With r2SCAN+rVV10, we obtain for the potassium nickel mercury hydride K2NiHgH6 [Fm-3m] a volume of 13.1 Å³/atom. With HSE06, we obtain for Zn2NBr [Pna21] a calculated band gap of 3.38 eV. Measurements on it find a band gap of 3.28 eV. Calculations on GaBP2 [P3m1] with PBEsol yield a calculated smallest direct gap of 0.998 eV. With PBEsol, we obtain for hcp Lu (-1% axial strain in the [0001] direction) a density of states within about 0.2 eV of the Fermi level of 1.540 states/eV per atom, a mean Fermi velocity of 3.449 10⁵ m/s, a Drude plasma energy (mean over directions) of 4.480 eV, a Drude plasma energy (in the basal plane) of 3.780 eV, a Drude plasma energy (along c) of 5.626 eV and a resistivity times mean free path, ρλ (mean over directions) of 9.321 10⁻¹⁶ Ω m². With HSEsol, we obtain for CuCdBS3 [Cm] a calculated band gap of 2.74 eV. Calculations on the lithium nickel copper germanide Li2Ni3CuGe2 [P-4m2] with r2SCAN yield a net magnetic moment of 0.00 μB/atom. With r2SCAN+rVV10, we obtain for ordered In0.75Al0.25Se [R3m] a density of 5.03 g/cm³, an energy above competing phases of 59 meV/atom and a cohesive energy of 3.50 eV/atom. Calculations on Cs2CaSiO4 [Pmn21] with r2SCAN yield a volume of 19.1 Å³/atom. With PBEsol, we obtain for WMoN2 [P-6m2] (on the lattice of TiMoN2) a mean distance to the nearest neighbour of 2.134 Å and a mean distance from the W site to its 6 nearest neighbours of 2.124 Å. Calculations on the titanium selenide TiSe2 [P-3m1] (at the lattice parameters of SnSe2) with LDA yield a lowest optical phonon at the zone centre (negative if imaginary) of -43.44 cm⁻¹. Calculations on the platinum copper hydride Pt2Cu2H [Fd-3m] with r2SCAN, intrinsic part, bands filled at 300 K yield a spin Hall conductivity in r2SCAN of 722 ħ/e S/cm and a spin Hall conductivity in r2SCAN with the spin along its own flow of 0 ħ/e S/cm. With PBEsol, we obtain for ordered Sc0.5In0.25Al0.25N [R-3m] (remark: without LO-TO splitting) a highest zone-center phonon frequency of 672 cm-1.